1. ZnCN2 in No. 122: evGW0 calculated band-gap energy 5.9 eV [experimental value: band gap 4.32 eV (indirect gap)]